Formula; Symmetry; System; Method; Remark; Result; experiment
MgN5O2P3Sr; P2_1/c, #14; -; r²SCAN; -; "density-of-states mass of conduction electrons 0.69 m_0; effective density of states for electrons at T = 300 K 1.4e+19 cm⁻³; energy separation between the two lowest conduction bands 0.23 eV; hole effective mass 4.4 m_0; density of states effective mass of holes 4.1 m_0; effective valence band density of states (300 K) 2.1e+20 cm⁻³"; -
FeKMo2O8; P-3m1, #164; -; r2SCAN+U and HSE06; -; "vibrational frequency with the highest IR intensity 799 cm^-1; integrated intensity of the strongest infrared absorption band 7193 km/mol; total IR intensity 11955 km/mol; max. polar LO freq. 977 cm^-1"; -
Ag2GeSbTe4; P2/m, #10; -; r2SCAN+rVV10; -; "ω_p 4.28 eV; rms Fermi velocity ⟨v_F²⟩^(1/2) 8.43 ×10⁵ m/s; interconnect figure of merit ρλ 23.2 ×10⁻¹⁶ Ω m²; plasma frequency along the direction where it is lowest 3.96 eV; maximum plasma frequency 4.49 eV; ρ_0λ along the best axis 21.5 ×10⁻¹⁶ Ω m²"; -
As2EuNi2; I4/mmm, #139; -; r²SCAN; -; "ω_p 3.79 eV; rms Fermi velocity ⟨v_F²⟩^(1/2) 4.01 ×10⁵ m/s; interconnect figure of merit ρλ 14.4 ×10⁻¹⁶ Ω m²; plasma frequency along the direction where it is lowest 3.74 eV; maximum plasma frequency 3.88 eV; ρ_0λ along the best axis 14.3 ×10⁻¹⁶ Ω m²"; -
LaSb5O12(10-14) [R-3m] on a MgWO4(110) [P2/c] substrate; -; -; r2SCAN+rVV10 with HSE06 band edges; -; "E_v(LaSb5O12) - E_v(MgWO4) 1.07 eV; E_c(LaSb5O12) - E_c(MgWO4) 0.956 eV"; -
Mo3SSe7W; Pm, #6; Sb-for-Mo substitution (site 1 of 3), 1 in 12; SevenNet-0 (machine-learned potential); doubtful: it includes the strain energy of another functional's geometry; energy of substitution 2.8 eV; -
CaLi2O4Si; I-42m, #121; -; r²SCAN; -; V/N 10 Å³ per atom; volume 10.33 Å³/atom (diffraction)
Al2BaGa2O8Sr; P-3, #147; -0.5% biaxial strain in the (0001) plane; GGA-PBEsol; -; "wavenumber of the lowest-lying optical phonon at the Brillouin zone centre (negative if imaginary) 62.24 cm^-1; one-third of the trace of the high-frequency dielectric tensor 3.321; isotropically averaged refractive index n(λ → ∞) 1.822; refractive index difference n_e − n_o -0.049"; -
S8Ta4Ti; P6_3/mmc, #194; -; r²SCAN; -; ρλ along the worst axis 99.7 ×10⁻¹⁶ Ω m²; -
Sc3Ga2Al2N7; R3m; -1.2% uniaxial strain along [11-20]; r²SCAN; -; V/N 10 Å³ per atom; -
P63/mmc WS2(0001) on R-3 ZnTiO3(0001); -; -; r2SCAN+rVV10 with HSE06 band edges; -; "E_v(WS2) - E_v(ZnTiO3) 1.18 eV; E_c(WS2) - E_c(ZnTiO3) -2.08 eV"; -
SrNbF6; R-3m; -; r²SCAN; -; "hull distance 62 meV/atom; cohesive energy per atom 5.31 eV/atom; theoretical density 2.89 g cm⁻³"; -
ZnSnF6; R-3; -; r²SCAN; -; formation energy per atom -2.3 eV/atom; -
Al2AsGaP2; P3m1, #156; -; GGA-PBEsol; -; "wavenumber of the lowest-lying optical phonon at the Brillouin zone centre (negative if imaginary) 66.58 cm^-1; lattice thermal conductivity (κ_xx + κ_yy + κ_zz)/3 at 300 K 39.22 W/mK; lattice thermal conductivity perpendicular to the c axis at 300 K 43.91 W/mK; c-axis κ_lat at 300 K 29.85 W/mK; average κ_L at 300 K (isotopically pure) 39.77 W/mK"; -
Ba2GaSi3Zn4; P-4m2, #115; -; r²SCAN; -; "R(450 nm) 55 %; R(550 nm) 48 %; R(633 nm) 46 %; R(650 nm) 46 %"; -
Cc Ga2Se3(010) on Fm-3m CaF2(110); -; -; r2SCAN+rVV10 with HSE06 band edges; -; "E_v(Ga2Se3) - E_v(CaF2) 4.94 eV; E_c(Ga2Se3) - E_c(CaF2) -2.50 eV"; -
Ca3HLiP2; Pnma, #62; -; HSE; -; "calculated minimum direct band gap 2.50 eV; calculated electronic band gap E_g with SOC included 2.35 eV"; -
CaNi2Si; P63/mmc; -; r²SCAN; -; "root-mean-square displacement of Ca along one axis at 298 K 0.102 angstrom; root-mean-square displacement of Ni along one axis at 298 K 0.081 angstrom; root-mean-square displacement of Si along one axis at 298 K 0.086 angstrom"; -
CaGeSe2; P4/mmm, #123; -; r²SCAN; -; "single-crystal elastic constant C11 107 GPa; single-crystal elastic constant C12 45.9 GPa; single-crystal elastic constant C13 17.9 GPa; single-crystal elastic constant C33 133 GPa; single-crystal elastic constant C44 22.5 GPa; single-crystal elastic constant C66 61.1 GPa"; -
H-type La2O7Si2; -; -; GW (G0W0@r2SCAN); -; "QP weight at the VBM 0.78; spectral weight of the quasiparticle peak at the CBM 0.82"; -
ilmenite-type MgO3Sn; -; at 300 K; r²SCAN; -; "cutoff frequency for 50% of the phonon heat transport in 100 nm grains 100 cm^-1; cutoff frequency for 90% of the phonon heat transport in 100 nm grains 282 cm^-1"; -
CrB4; Immm; -; r²SCAN; -; "single-crystal elastic constant C11 509 GPa; single-crystal elastic constant C12 117 GPa; single-crystal elastic constant C13 99.2 GPa; single-crystal elastic constant C22 615 GPa; single-crystal elastic constant C23 56.5 GPa; single-crystal elastic constant C33 987 GPa"; -
Hf3Pt4Zr3; Pm, #6; -; r²SCAN; -; "5d orbital population per Hf atom (occupied states) 3.0; hafnium 5d band centre (filled states only, Fermi level at zero) -2.47 eV; 4d orbital population per Zr atom (occupied states) 3.0; zirconium 4d band centre (filled states only, Fermi level at zero) -2.15 eV; 5d orbital population per Pt atom (occupied states) 8.8; platinum 5d band centre (filled states only, Fermi level at zero) -4.26 eV"; -
As2CsO8Pa; P-3m1, #164; -; r²SCAN; -; "hole effective mass in the ab plane 3.9 m_0; m_h* along c 3.7 m_0"; -
InGa2B2Sb5; Cm; neutral Ga vacancy (site 2 of 2), 30-atom cell, from the pure elements; N12; doubtful: it includes the strain energy of another functional's geometry; formation energy 1.1 eV; -
Au3Ba6Ge; P2_1/m, #11; -; r²SCAN; -; on-site magnetic moment m_Ge 0.03 μ_B; -
(H3O)Al(H5O2)F5·2H2O; Pc, #7; -; r2SCAN+rVV10; -; CBM effective mass 0.54 m_0; -
Cl3Gd5O10Se2; C2/m, #12; -; r2SCAN shifted to the HSE06 gap; -; "refractive index at 589 nm at 26° to the c axis 1.88; n (E ∥ b, λ = 589 nm) 1.94; principal refractive index at 589 nm (27° from a) 1.98"; -
Ta4SiTe4; Pbam; -; r2SCAN+rVV10; -; "L* 69; a* value 1; CIELAB b* 4; CIELAB chroma C* 5"; -
Ag3O4P; R3c, #161; -; r²SCAN; -; "mean phonon frequency ⟨ω⟩ for Ag atoms 82 cm^-1; mean phonon frequency ⟨ω⟩ for P atoms 598 cm^-1; mean phonon frequency ⟨ω⟩ for O atoms 465 cm^-1"; -
face-centered cubic V; -; -; GAM; -; V/N 14 Å³ per atom; V (Im-3m): volume 13.78 Å³/atom (diffraction)
Bi7FeGa16S32; I4, #79; -; r²SCAN; -; "theoretical density 4.43 g cm⁻³; energy relative to the most stable decomposition products 27 meV/atom; cohesive energy per atom 3.56 eV/atom"; -